Compound; Symmetry; Case; Functional; Plasma frequency of the conduction electrons [eV]; experiment
La4Ir6O19; #197; wavelength: 633, thickness: 10; PBEsol, from the optical spectrum; 1.55; -
beta-tantalum heminitride; -; -; r²SCAN, from the optical spectrum; 4.02; -
ZrN; P-3m1; -; r²SCAN+rVV10, from the optical spectrum; 4.39; ZrN (Fm-3m): plasma energy 7.35 eV (film, 295 K, Drude-Lorentz fit to published optical spectra)
La2ON; #166; -; r²SCAN, from the optical spectrum; 5.23; -
ZnSc6S4; #63; -; r²SCAN, from the optical spectrum; 2.54; -
Ho5Pt2Bi; #140; -; r²SCAN+rVV10, from the optical spectrum; 2.07; -